Simulation summary

With r²SCAN and HSE06, we obtain for orthorhombic Cu₂In₂O₅ [Pna2₁, No. 33] (remark: signs depend on the cell's orientation) a piezoelectric strain coefficient (d15) of 0.0 pC/N, a piezoelectric strain coefficient (d24) of 0.2 pC/N, a piezoelectric strain coefficient (d31) of -0.4 pC/N, a piezoelectric strain coefficient (d32) of 0.0 pC/N and a piezoelectric strain coefficient (d33) of 0.0 pC/N. Calculations on monoclinic Li₄InOsO₆ [C2, No. 5] with r²SCAN yield a distance to the next valence band of its spin of 0.08 eV. With r²SCAN, harmonic, we obtain for HfZr3C2 [P-3m1] a top of the phonon spectrum by r2SCAN of 586 cm⁻¹, a lowest phonon among the waves that double the cell (negative if imaginary) by r2SCAN of 32 cm⁻¹, a ratio of the lowest phonon gap's upper edge to its lower (1 if there is no gap) by r2SCAN of 1.89 and a harmonic heat capacity per volume at 298 K by r2SCAN of 1.995 MJ/(m³·K). Calculations on Be2GeSiN4 [I-4] with r²SCAN yield an elastic constant (C11) of 363 GPa, an elastic constant (C12) of 145 GPa, an elastic constant (C13) of 151 GPa, an elastic constant (C33) of 390 GPa, an elastic constant (C44) of 229 GPa and an elastic constant (C66) of 221 GPa. Calculations on tetragonal CoNiP [P4/nmm, No. 129] with GGA-PBEsol yield a density of states within about 0.2 eV of the Fermi level of 0.210 states/eV per atom, a shear modulus (Hill average) of 95.55 GPa, a Young's modulus (Hill average) of 253.1 GPa, an elastic constant C11 of 316.4 GPa, an elastic constant C12 of 191.0 GPa and an elastic constant C13 of 175.4 GPa. Calculations on cubic RhSbS [P2₁3, No. 198] with r²SCAN yield a computed least direct gap of 1.39 eV. With r²SCAN, we obtain for rhombohedral CaMnSe₂ [R3̄m, No. 166] a rms displacement along one axis at 298 K (Ca) of 0.099 Å, a rms displacement along one axis at 298 K (Mn) of 0.120 Å and a rms displacement along one axis at 298 K (Se) of 0.092 Å. Calculations on NaCl-type TmSb with r²SCAN+rVV10 yield a reflectance (450 nm) of 39 %, a reflectance (550 nm) of 39 %, a reflectance (633 nm) of 40 % and a reflectance (650 nm) of 40 %. With r²SCAN, we obtain for orthorhombic Ru₂O₅ [Pnma, No. 62] a formation energy of -1.02 eV/atom. Calculations on monoclinic Bi₂Ti₃O₉ [P2₁, No. 4] with r²SCANh yield a computed band gap of 3.30 eV. With r²SCAN+U, we obtain for CuF2 [Pbca] a largest spin moment within a sphere of 0.80 μB, a mean spin splitting in the top 1 eV of filled states of 0.070 eV, a mean spin splitting in the bottom 1 eV of empty states of 0.010 eV and a best other order less best altermagnet of 0.4 meV per magnetic atom. Measurements on CuF2 (P21/c) find an ordered moment of 0.75 μB (for Cu, at 1.9 K, by neutron diffraction, on a powder). With r²SCAN, we obtain for La5Ge2Bi [I4/mcm] a shear modulus of 26.3 GPa, a Young's modulus of 66.8 GPa, a Poisson ratio of 0.27, a density of 6.83 g/cm³, a hydrostatic bulk modulus of 47.7 GPa and a universal anisotropy index of 0.15. Calculations on trigonal TiMo₂CoP₄ [P3̄m1, No. 164] with r²SCAN yield an interband ε2 (3 eV) of 14 and an interband ε2 (5 eV) of 11. With r²SCAN, we obtain for monoclinic Nd(OH)₂Cl [P2₁/m, No. 11] an electron Frohlich coupling of 3.26, an electron polaron binding of 160 meV, an electron polaron mass of 1.9 m_e, a hole Frohlich coupling of 4.08, a hole polaron binding of 200 meV and a mean longitudinal polar phonon of 47 meV. Calculations on the (001) monoclinic Ba₂(O₂)F₂ surface [C2/m, No. 12] (outermost layer F, subsurface Ba, from the bulk band edges) with HSE yield a surface electron affinity of 0.43 eV. Calculations on Ba₅Ta₄O₁₅ (0001) grown on InGaO₃ (0001) with r²SCAN+rVV10 yield a work of separation of 0.26 J/m², a shortest distance across of 2.96 Å and an interface dipole of 0.80 eV. Calculations on the hydrogen interstitial (Hᵢ) in stannite Cu₂ZnGeSe₄ [I4̄2m, No. 121] (at the allowed chemical potentials that minimize its formation energy) with r²SCAN with HSE06 band edges yield a formation energy with Fermi level at valence band top (charge +1) of 1.27 eV, a formation energy with Fermi level at valence band top (charge 0) of 2.07 eV and a formation energy with Fermi level at valence band top (charge -1) of 2.91 eV. With r²SCAN+rVV10, we obtain for rhombohedral LaYAsTe [R3m, No. 160] a volume of 29.0 Å³/atom. Calculations on monoclinic C₁₅H₁₆O₂ [P2₁, No. 4] with r²SCAN+rVV10 yield a mean Bader charge (C) of 0.13 e, a mean Bader charge (H) of 0.03 e and a mean Bader charge (O) of -1.20 e. With GGA-PBEsol, we obtain for cubic Ca₄Zr₃PbO₁₂ [Im3̄m, No. 229] a bulk modulus of 158 GPa. Calculations on tetragonal Ba₂ZrTiN₄ [P4mm, No. 99] (evaluated at temperature T = 300 K) with r²SCAN yield a lattice thermal conductivity of 6.0 W/(m K), an isotopically pure lattice thermal conductivity of 6.1 W/(m K), a lattice thermal conductivity in 100 nm grains of 4.0 W/(m K), a lattice thermal diffusivity of 3.1 mm²/s, an isochoric heat capacity of 1.96 MJ/(m³ K) and a heat capacity weighted anharmonic linewidth percent of frequency of 1.9. Calculations on K4RuO4 [I4/m] with r²SCAN yield a density of 3.16 g/cm³ and a cohesive energy of 3.64 eV/atom. Calculations on orthorhombic NaYUS₄ [Imma, No. 74] with r²SCAN+rVV10 yield a net magnetic moment of 0.00 μB/atom. With r²SCAN+rVV10, we obtain for Rb2Ce2MgSe6 [C2/m] a computed band gap of 1.24 eV. With r²SCAN+SOC, we obtain for tetragonal RbPaO₂S [P4mm, No. 99] a valence spin splitting of 0.00 meV and a conduction spin splitting of 0.00 meV. Calculations on a Ti₂AlC (0001)/TlI (010) stack with r²SCAN+rVV10 with HSE06 band edges (remark: this method failed a lab check: a barrier's change between two metals on one substrate) yield a hole barrier of 1.12 eV. With PET-OMat-S (machine-learned potential), we obtain for tetragonal MgZn₂SbS₄ [I4̄2m, No. 121] a formation energy of -0.56 eV/atom. Calculations on electrons in perovskite YGaO3 [Pnma] with r²SCAN+SOC yield a Seebeck coefficient at 900 K (doping 1e+18 per cm³) of -542 μV/K, a Seebeck coefficient at 900 K (doping 1e+19 per cm³) of -346 μV/K and a Seebeck coefficient at 900 K (doping 1e+20 per cm³) of -163 μV/K. With r²SCAN, we obtain for tetragonal MnPtAg₂ [P4/mmm, No. 123] (under 2.5 GPa pressure) a density of states within about 0.2 eV of the Fermi level of 0.267 states/eV per atom, a mean Fermi velocity of 7.196 10⁵ m/s, a spin polarisation near the Fermi level of -14.36 % and a largest spin moment on one atom of 4.405 μB. With r²SCAN, we obtain for orthorhombic PbZrO₄ [Cmmm, No. 65] a net magnetic moment of 0.00 μB/atom. Calculations on the (100) tetragonal Ta₂MoGa₂ surface [P4/mbm, No. 127] (10.0 Å thick) with r²SCAN yield a density of states within about 0.2 eV of the Fermi level of 0.626 states/eV per atom. Calculations on Ga2RuO6 [P42/mnm] with r²SCAN yield a density of 6.10 g/cm³, an energy above competing phases of 71 meV/atom, a cohesive energy of 4.72 eV/atom and a states at Fermi level of 0.24 per eV per atom.